Within r2SCAN meta-GGA, MgIn2F8 (C2/m) is found to have a vibrational entropy at 50 K of 19 J/(mol K), a vibrational entropy at 100 K of 68 J/(mol K), a vibrational entropy at 200 K of 173 J/(mol K), a vibrational entropy at 298 K of 257 J/(mol K), a vibrational entropy at 600 K of 431 J/(mol K) and a vibrational entropy at 1000 K of 568 J/(mol K).
When ZnP2 (tetragonal, P41212) is measured, the standard entropy is 60.2 J/(mol K) (298 K). orthorhombic ZnP2 (zinc diphosphide) (Pna21) was studied in r2SCAN meta-GGA, where its vibrational entropy at 50 K equals 5.4 J/(mol K), its vibrational entropy at 100 K equals 20.1 J/(mol K), its vibrational entropy at 200 K equals 50.1 J/(mol K), its vibrational entropy at 298 K equals 73.8 J/(mol K), its vibrational entropy at 600 K equals 121.8 J/(mol K) and its vibrational entropy at 1000 K equals 159.0 J/(mol K).
Within r2SCAN+U, monoclinic NiFe2(PO4)2 (P21/c) is found to have a vibrational entropy at 50 K of 10 J/(mol K), a vibrational entropy at 100 K of 48 J/(mol K), a vibrational entropy at 200 K of 136 J/(mol K), a vibrational entropy at 298 K of 214 J/(mol K), a vibrational entropy at 600 K of 393 J/(mol K) and a vibrational entropy at 1000 K of 545 J/(mol K).
Within r2SCAN meta-GGA, Sr6YAl(BO3)6 (R-3) is found to have a vibrational entropy at 50 K of 35 J/(mol K), a vibrational entropy at 100 K of 147 J/(mol K), a vibrational entropy at 200 K of 381 J/(mol K), a vibrational entropy at 298 K of 573 J/(mol K), a vibrational entropy at 600 K of 1005 J/(mol K) and a vibrational entropy at 1000 K of 1373 J/(mol K).
Within r2SCAN+rVV10, tetragonal AgIn3P2Se2 (P-4m2) is found to have a vibrational entropy at 50 K of 57.6 J/(mol K), a vibrational entropy at 100 K of 127.2 J/(mol K), a vibrational entropy at 200 K of 232.8 J/(mol K), a vibrational entropy at 298 K of 304.8 J/(mol K), a vibrational entropy at 600 K of 439.2 J/(mol K) and a vibrational entropy at 1000 K of 540.0 J/(mol K).
Within r2SCAN meta-GGA, trigonal Ca3Ga3NbSi2O14 (calcium niobium gallium silicate) (P321) is found to have a vibrational entropy at 50 K of 34 J/(mol K), a vibrational entropy at 100 K of 115 J/(mol K), a vibrational entropy at 200 K of 288 J/(mol K), a vibrational entropy at 298 K of 435 J/(mol K), a vibrational entropy at 600 K of 764 J/(mol K) and a vibrational entropy at 1000 K of 1037 J/(mol K).
Within r2SCAN+U, monoclinic manganese gallium fluoride (MnGaF5) (C2/c) is found to have a vibrational entropy at 50 K of 15.4 J/(mol K), a vibrational entropy at 100 K of 51.8 J/(mol K), a vibrational entropy at 200 K of 121.8 J/(mol K), a vibrational entropy at 298 K of 176.4 J/(mol K), a vibrational entropy at 600 K of 287.0 J/(mol K) and a vibrational entropy at 1000 K of 373.8 J/(mol K).
Within r2SCAN meta-GGA, cubic Dy-Ni-Ga compound Dy3Ni6Ga2 (Im-3m) is found to have a vibrational entropy at 50 K of 38 J/(mol K), a vibrational entropy at 100 K of 135 J/(mol K), a vibrational entropy at 200 K of 288 J/(mol K), a vibrational entropy at 298 K of 390 J/(mol K), a vibrational entropy at 600 K of 578 J/(mol K) and a vibrational entropy at 1000 K of 716 J/(mol K).
trigonal strontium tantalum oxide (Sr5Ta4O15) (P-3c1) was studied in r2SCAN meta-GGA, where its vibrational entropy at 50 K equals 43 J/(mol K), its vibrational entropy at 100 K equals 156 J/(mol K), its vibrational entropy at 200 K equals 374 J/(mol K), its vibrational entropy at 298 K equals 550 J/(mol K), its vibrational entropy at 600 K equals 914 J/(mol K) and its vibrational entropy at 1000 K equals 1207 J/(mol K).
Within r2SCAN meta-GGA, Cu2MgO4 (I41/amd) is found to have a vibrational entropy at 50 K of 7.7 J/(mol K), a vibrational entropy at 100 K of 29.4 J/(mol K), a vibrational entropy at 200 K of 79.1 J/(mol K), a vibrational entropy at 298 K of 123.9 J/(mol K), a vibrational entropy at 600 K of 226.1 J/(mol K) and a vibrational entropy at 1000 K of 310.1 J/(mol K).
Within r2SCAN meta-GGA, tetragonal SnGeMoO6 (P42nm) is found to have a vibrational entropy at 50 K of 5.4 J/(mol K), a vibrational entropy at 100 K of 27.9 J/(mol K), a vibrational entropy at 200 K of 89.1 J/(mol K), a vibrational entropy at 298 K of 146.7 J/(mol K), a vibrational entropy at 600 K of 279.0 J/(mol K) and a vibrational entropy at 1000 K of 387.0 J/(mol K).
Within r2SCAN meta-GGA, LuInO3 (P63cm) is found to have a vibrational entropy at 50 K of 8.5 J/(mol K), a vibrational entropy at 100 K of 30.0 J/(mol K), a vibrational entropy at 200 K of 74.0 J/(mol K), a vibrational entropy at 298 K of 110.5 J/(mol K), a vibrational entropy at 600 K of 187.5 J/(mol K) and a vibrational entropy at 1000 K of 248.5 J/(mol K).
tetragonal copper molybdenum selenide (Cu2MoSe4) (P-42m) was studied in r2SCAN+rVV10, where its vibrational entropy at 50 K equals 36.4 J/(mol K), its vibrational entropy at 100 K equals 94.5 J/(mol K), its vibrational entropy at 200 K equals 186.2 J/(mol K), its vibrational entropy at 298 K equals 249.9 J/(mol K), its vibrational entropy at 600 K equals 367.5 J/(mol K) and its vibrational entropy at 1000 K equals 455.7 J/(mol K).
Within r2SCAN meta-GGA, hexagonal Cr2GaC (chromium gallium carbide) (P63/mmc) is found to have a vibrational entropy at 50 K of 4.8 J/(mol K), a vibrational entropy at 100 K of 22.0 J/(mol K), a vibrational entropy at 200 K of 58.8 J/(mol K), a vibrational entropy at 298 K of 88.4 J/(mol K), a vibrational entropy at 600 K of 149.6 J/(mol K) and a vibrational entropy at 1000 K of 198.4 J/(mol K).
tetragonal tungsten germanide (W5Ge3) (I4/mcm) was studied in r2SCAN meta-GGA, where its vibrational entropy at 50 K equals 30.4 J/(mol K), its vibrational entropy at 100 K equals 99.2 J/(mol K), its vibrational entropy at 200 K equals 208.0 J/(mol K), its vibrational entropy at 298 K equals 281.6 J/(mol K), its vibrational entropy at 600 K equals 416.8 J/(mol K) and its vibrational entropy at 1000 K equals 517.6 J/(mol K).
orthorhombic KNaNbOF5 (Pna21) was studied in r2SCAN meta-GGA, where its vibrational entropy at 50 K equals 26.1 J/(mol K), its vibrational entropy at 100 K equals 79.2 J/(mol K), its vibrational entropy at 200 K equals 174.6 J/(mol K), its vibrational entropy at 298 K equals 245.7 J/(mol K), its vibrational entropy at 600 K equals 387.9 J/(mol K) and its vibrational entropy at 1000 K equals 498.6 J/(mol K).
Within r2SCAN+U, YVO3 (C2/c) is found to have a vibrational entropy at 50 K of 4.5 J/(mol K), a vibrational entropy at 100 K of 19.5 J/(mol K), a vibrational entropy at 200 K of 58.0 J/(mol K), a vibrational entropy at 298 K of 93.0 J/(mol K), a vibrational entropy at 600 K of 168.5 J/(mol K) and a vibrational entropy at 1000 K of 229.5 J/(mol K).
When BeAl2O4 (Pnma) is measured, the standard entropy is 66.3 J/(mol K) (at 298 K, from the measured heat capacity). Within r2SCAN meta-GGA, BeAl2O4 (Pnma) is found to have a vibrational entropy at 50 K of 0.7 J/(mol K), a vibrational entropy at 100 K of 5.6 J/(mol K), a vibrational entropy at 200 K of 31.5 J/(mol K), a vibrational entropy at 298 K of 65.1 J/(mol K), a vibrational entropy at 600 K of 156.1 J/(mol K) and a vibrational entropy at 1000 K of 237.3 J/(mol K).
Within r2SCAN+U, NiFeGaO4 (Imma) is found to have a vibrational entropy at 50 K of 3.5 J/(mol K), a vibrational entropy at 100 K of 21.0 J/(mol K), a vibrational entropy at 200 K of 70.7 J/(mol K), a vibrational entropy at 298 K of 117.6 J/(mol K), a vibrational entropy at 600 K of 221.9 J/(mol K) and a vibrational entropy at 1000 K of 307.3 J/(mol K).
ZnInAlO4 (Cmcm) was studied in r2SCAN meta-GGA, where its vibrational entropy at 50 K equals 7.7 J/(mol K), its vibrational entropy at 100 K equals 30.8 J/(mol K), its vibrational entropy at 200 K equals 82.6 J/(mol K), its vibrational entropy at 298 K equals 128.1 J/(mol K), its vibrational entropy at 600 K equals 231.0 J/(mol K) and its vibrational entropy at 1000 K equals 315.0 J/(mol K).
stannite CuZn2InS4 (I-42m) was studied in r2SCAN meta-GGA, where its vibrational entropy at 50 K equals 29.6 J/(mol K), its vibrational entropy at 100 K equals 84.0 J/(mol K), its vibrational entropy at 200 K equals 179.2 J/(mol K), its vibrational entropy at 298 K equals 248.8 J/(mol K), its vibrational entropy at 600 K equals 380.8 J/(mol K) and its vibrational entropy at 1000 K equals 481.6 J/(mol K).
orthorhombic Ba3TaAs3O (Pnma) was studied in r2SCAN+rVV10, where its vibrational entropy at 50 K equals 52.8 J/(mol K), its vibrational entropy at 100 K equals 132.0 J/(mol K), its vibrational entropy at 200 K equals 242.4 J/(mol K), its vibrational entropy at 298 K equals 314.4 J/(mol K), its vibrational entropy at 600 K equals 448.8 J/(mol K) and its vibrational entropy at 1000 K equals 548.8 J/(mol K).
hexagonal K3Ta3O6(BO3)2 (P-62m) was studied in r2SCAN meta-GGA, where its vibrational entropy at 50 K equals 34 J/(mol K), its vibrational entropy at 100 K equals 122 J/(mol K), its vibrational entropy at 200 K equals 290 J/(mol K), its vibrational entropy at 298 K equals 422 J/(mol K), its vibrational entropy at 600 K equals 708 J/(mol K) and its vibrational entropy at 1000 K equals 944 J/(mol K).
Within r2SCAN meta-GGA, tetragonal Fe-Co-Al compound FeCo4Al5 (P4/mmm) is found to have a vibrational entropy at 50 K of 5 J/(mol K), a vibrational entropy at 100 K of 36 J/(mol K), a vibrational entropy at 200 K of 130 J/(mol K), a vibrational entropy at 298 K of 209 J/(mol K), a vibrational entropy at 600 K of 369 J/(mol K) and a vibrational entropy at 1000 K of 493 J/(mol K).